Computed values

We ran r2SCAN meta-GGA on monoclinic F5SbZn (space group P21/c) and found that its E above hull is 35 meV per atom, its energy of cohesion is 3.69 eV per atom, its mass density is 4.80 g cm⁻³ and its heat of formation with spin-orbit effects included is -2.485 eV per atom.

We ran r²SCAN+rVV10 on Ba2AsP (space group Cm) and found that its mean vibrational frequency is 125 cm-1, its ΘD from the first moment of the phonon DOS is 239 K, its widest gap in the phonon density of states is 118 cm-1, its phonon zero-point energy EZP is 23.2 meV per atom and its mass-specific isochoric heat capacity at 298 K is 0.252 J/g·K.

When tetragonal ordered RhIn0.2Al0.8 (space group P4/mmm) is calculated with r2SCAN meta-GGA, the Tc assuming an effective Coulomb repulsion μ* of 0.10 is 0.00 K and the Tc assuming an effective Coulomb repulsion μ* of 0.16 is 0.00 K.

When hexagonal C2NSc2W (space group P63/mmc) is calculated with r2SCAN meta-GGA, the B0 is 252 GPa.

When the Mössbauer hyperfine parameters of 121Sb in monoclinic C4H16In2N2Sb2Se7 (space group C2/c) is calculated with r²SCAN+rVV10, the Sb IS vs. InSb is -4.27 mm/s, the quadrupolar coupling constant at the Sb nucleus is 9.64 mm/s, the EFG tensor eigenvalue Vzz for Sb is -22.0 ×10²¹ V/m² and the asymmetry parameter η of the Sb EFG tensor is 0.07.

We ran r2SCAN meta-GGA on rhombohedral C7Ta4Zr3 (space group R3m) (-1.5% (0001) biaxial strain) and found that its DOS within ~0.4 eV of EF is 0.256 states/eV per atom, its E(ε) − E(0) is 10.42 meV per atom and its half-trace of the in-plane stress tensor (compression negative) is -9.518 GPa.

When orthorhombic CoCuLa2 (space group Amm2) is calculated with r2SCAN meta-GGA, the DOS at the Fermi level is 0.68 per eV per atom.

When bilayer TaNi2S2 is calculated with r²SCAN+rVV10, the normal stiffness is 75.1 GPa/nm, the shear stiffness is 18.0 GPa/nm and the vertical distance between the layers' facing surface atoms is 2.768 Å.

We ran HSE06 hybrid DFT on tetragonal CrGaMgO4 (space group P4122) and found that its theoretical minimum vertical gap between the valence and conduction bands is 5.22 eV.

We ran r²SCAN+rVV10 with HSE06 band edges on tetragonal ZrO2(101) on a tetragonal CuAlS2(101) substrate, lattice match 2 and found that its band offset VBM(ZrO2) − VBM(CuAlS2) is -3.14 eV and its band offset CBM(ZrO2) − CBM(CuAlS2) is -0.587 eV.

We ran r²SCAN+rVV10 on rhombohedral CeRbSeTe (space group R3m) and found that its centre of gravity of the occupied Te 5s states with respect to the top of the valence band is -10.37 eV, its 5p-projected electron count per Te site in the occupied bands is 4.8, its centre of gravity of the occupied Te 5p states with respect to the top of the valence band is -1.99 eV, its 4p-projected electron count per Se site in the occupied bands is 4.8 and its centre of gravity of the occupied Se 4p states with respect to the top of the valence band is -2.62 eV.

When monoclinic S2Sc3Si (space group C2/m) is calculated with r²SCAN+rVV10, the weighted surface energy γ̄ (Wulff shape) is 0.89 J/m^2, the flatness of the equilibrium crystal habit is 1.003, the elongation ratio of the Wulff shape is 1.01 and the energy of formation of a 5 nm nanocrystal is -1.571 eV per atom.

When sillenite-type Bi12O20Si is calculated with r²SCAN shifted to the HSE06 gap, the long-wavelength refractive index is 2.31, the electronic contribution to the dielectric constant is 5.36, the 589 nm refractive index is 2.41, the Abbe's number is 19, the E_onset (direct absorption, α = 1/μm) is 3.94 eV and the theoretical absorption onset relative to the band gap is 0.33 eV. In the lab, it shows a refractive index of 2.45 (at 870 nm) and an electronic permittivity of 5.7 (long-wavelength limit of the refractive index squared).

When a neutral vacancy on the aluminum sublattice in johachidolite AlB3CaO7 (calculated in a cell of 48 atoms) is calculated with BEEF-vdW, the theoretical largest gap near EF is 4.759 eV and the theoretical HOMO-LUMO energy gap ΔEHL is 0.000 eV.

We ran r2SCAN meta-GGA on orthorhombic CuS4YZr (space group Imma) (300 K) and found that its upper cut-off frequency enclosing 50% of the integrated spectral thermal conductivity κ(ω) is 38 cm-1 and its upper cut-off frequency enclosing 90% of the integrated spectral thermal conductivity κ(ω) is 119 cm-1.

When bilayer Ta2Te3 is calculated with r²SCAN+rVV10, the normal stiffness is 65.0 GPa/nm, the shear stiffness is 17.2 GPa/nm and the vertical distance between the layers' facing surface atoms is 2.415 Å.

We ran HSE06 hybrid DFT on CuScOTe (space group P4/nmm) and found that its electronic contribution to the dielectric constant is 9.15, its index of refraction is 3.02, its birefringence δ is 0.179, its reflectance in the transparent region below the gap is 0.253 and its electronic contribution to the polarizability is 11.7 Å³ per formula unit.

When hexagonal ordered GaTe0.5Se0.5 (space group P-6m2) (ordered P-6m2 structure with 0% unlike-atom pairs) is calculated with r²SCANh, the theoretical VBM–CBM gap is 1.31 eV. Measurements on GaTe0.5Se0.5 (alloy, monoclinic, C2/m) find a band gap of 1.8 eV (nanostructure, photoluminescence).

We ran PBEsol, with the gap widened to HSE06's on orthorhombic BiSbSe3 (carriers: electrons) and found that its high-frequency dielectric constant with the band gap corrected to the HSE06 value is 15.6 and its total (electronic + ionic) dielectric constant with the gap shifted to that of HSE06 is 66.1.

We ran r2SCAN meta-GGA on orthorhombic Al2InPd3Y3 (space group Amm2) and found that its reflectivity (450 nm) is 47 %, its reflectivity (550 nm) is 48 %, its reflectivity (633 nm) is 49 % and its reflectivity (650 nm) is 50 %.

We ran r²SCAN+rVV10 shifted to the HSE06 gap on Cs2OsCl2F4 (space group Fmmm) and found that its theoretical absorption onset relative to the band gap is 1.34 eV, its E_onset (direct absorption, α = 10/μm) is 3.36 eV, its absorption coefficient at 589 nm from direct transitions is 0.0082 per μm and its ideal solar conversion efficiency of a 0.5 micron thick PV cell without phonon-assisted absorption is 0.8 %.

When tetragonal Al2CaRu (space group P4/mmm) is calculated with HSE06 hybrid DFT, the DOS within ~0.2 eV of EF is 0.289 states/eV per atom, the average Fermi velocity is 6.305 10⁵ m/s, the shear modulus (VRH average) is 70.10 GPa, the Hill Young's modulus EH is 167.8 GPa, the C11 is 205.8 GPa and the C12 is 55.21 GPa.

We ran HSE06 hybrid DFT on tetragonal CsI4InSn (space group I4mm) and found that its theoretical minimum vertical gap between the valence and conduction bands is 1.23 eV, its theoretical electronic band gap Eg with SOC included is 1.00 eV and its theoretical SOC-corrected minimum direct gap is 1.00 eV.

When tetragonal CoNi5Rh2 (space group I4/mmm) is calculated with r²SCAN with spin–orbit coupling, the spin part of the magnetisation is 0.95 T.

We ran PBEsol with spin–orbit coupling on tetragonal AlCuPt2 (space group P4/mmm) and found that its highest phonon energy ħω_max is 43 meV.

We ran rVV10 on trigonal ordered TiS1.5Te0.5 (space group P3m1) and found that its lowest zone-centre optic mode frequency (negative when imaginary) is 30.51 cm-1.

We ran PET-OMat-S (machine-learned potential) on Ag2Cu4Pt3Sn3 (space group P3m1) and found that its enthalpy of formation is -0.13 eV per atom.

When orthorhombic AsCaSbSrZn (space group Cmc21) is calculated with HSE06 with spin–orbit coupling, the Seebeck coefficient Sa of the undoped material at 600 K is -274 μV K⁻¹, the Seebeck coefficient Sa of the undoped material at 900 K is -235 μV K⁻¹, the thermoelectric power of the undoped crystal parallel to the b axis at 600 K is 313 μV K⁻¹, the thermoelectric power of the undoped crystal parallel to the b axis at 900 K is 247 μV K⁻¹, the Seebeck tensor component Scc at 600 K without doping is 291 μV K⁻¹ and the Seebeck tensor component Scc at 900 K without doping is 195 μV K⁻¹.

We ran r2SCAN meta-GGA on rock-salt MnS and found that its magnetic moment per atom is 0.00 μ_B/atom.

We ran r²SCAN+rVV10 on BaCuCrTe3 (space group Cmcm) and found that its intraband plasma frequency is 1.45 eV, its vF,rms is 3.49 ×10⁵ m/s, its ρλ is 87.2 ×10⁻¹⁶ Ω m², its smallest intraband plasma frequency is 0.70 eV, its maximum Drude plasma frequency is 2.01 eV and its best-axis ρλ is 51.1 ×10⁻¹⁶ Ω m².

We ran r2SCAN meta-GGA on D022 Ga3Hf (space group I4/mmm) and found that its Tc assuming an effective Coulomb repulsion μ* of 0.10 is 0.00 K and its Tc assuming an effective Coulomb repulsion μ* of 0.16 is 0.00 K.

We ran HSE06 with spin–orbit coupling on hole transport in orthorhombic CdMg2S2Se (space group Cmc21) and found that its maximum PF/τ at 300 K is 7.7 ×10¹⁰ W/(m K² s), its maximum PF/τ at 600 K is 18 ×10¹⁰ W/(m K² s) and its maximum PF/τ at 900 K is 27 ×10¹⁰ W/(m K² s).